Calculated properties

monoclinic HfPt$_{2}$Se$_{6}$ in #12; rev-vdW-DF2; theoretical electronic band gap: 0.3 eV
CuPt-type In$_{0.5}$Al$_{0.5}$P, -1% isotropic strain within the (0001) plane; LDA; theoretical electronic band gap: 1.1 eV [experiment: In0.5Al0.5P (zincblende random alloy, F-43m): smallest direct gap = 2.6 eV (film, low-temperature optical absorption)]
monoclinic KNiAs in #12; HSE06; theoretical electronic band gap: 0.0 eV
orthorhombic La$_{3}$Bi$_{5}$O$_{8}$I$_{4}$Cl$_{4}$ in #35; DD-RSH-CAM with spin-orbit coupling; theoretical electronic band gap: 3.2 eV
trigonal RbAl$_{2}$Hf$_{2}$N$_{5}$ in #164; HSE06; theoretical electronic band gap: 2.6 eV
monoclinic Tl$_{3}$Cr$_{2}$PaSe$_{6}$ in #12; HSE06; theoretical electronic band gap: 0.0 eV
Tl3Np3PuSe8 in R-3m; HSE06; theoretical electronic band gap: 0.4 eV
Sr2MgSb2 in Cmc21, -2.4% uniaxial strain along [001]; DD-r2SCANH; theoretical electronic band gap: 1.6 eV
BaSrNi2Sn2 in Cm, +1.5% biaxial strain in the (001) plane, other dimensions held; LDA; theoretical electronic band gap: 0.0 eV
Rb2Ba3Si4Te4O24 in R-3; r2SCAN+rVV10; theoretical electronic band gap: 4.1 eV
monoclinic MnAl$_{2}$I$_{6}$Cl$_{2}$ in #12; HSE06; theoretical electronic band gap: 3.9 eV
monoclinic NaIn$_{2}$NpCl$_{6}$ in #12; HSE06; theoretical electronic band gap: 2.9 eV
rhombohedral CaCuZn$_{2}$ in #160; HSE06; theoretical electronic band gap: 0.0 eV
In7AlSb8 in Amm2, -3% uniaxial strain along [010]; r2SCAN0; theoretical electronic band gap: 1.4 eV
Ca7Cd4Sb4Te5 in R-3m; G0W0 with spin-orbit coupling; theoretical electronic band gap: 1.4 eV
triclinic Mg$_{3}$Al$_{3}$N$_{5}$ in #1; HSE06; theoretical electronic band gap: 3.6 eV
tetragonal AsOF in #92; PBEsol; theoretical electronic band gap: 2.1 eV
triclinic AgSnCl$_{3}$ in #1; LDA; theoretical electronic band gap: 2.5 eV
rhombohedral Cd$_{6}$InSb$_{4}$I$_{3}$ in #146; r2SCAN+rVV10; theoretical electronic band gap: 0.9 eV
monoclinic Ag$_{3}$InF$_{7}$ in #8; HSE06; theoretical electronic band gap: 0.5 eV
rhombohedral Ca$_{2}$Ag$_{2}$Au$_{15}$ in #166; r2SCAN; theoretical electronic band gap: 0.0 eV
monoclinic SrCdMn$_{2}$Cl$_{8}$ in #10; HSE06; theoretical electronic band gap: 4.5 eV
tetragonal ordered ZrSiTe$_{0.5}$Se$_{0.5}$ in #99, -1% isotropic strain within the (110) plane; HSE06; theoretical electronic band gap: 0.0 eV
trigonal ZrTi$_{2}$S$_{3}$Se$_{3}$ in #156; rMS-RPBEl; theoretical electronic band gap: 0.0 eV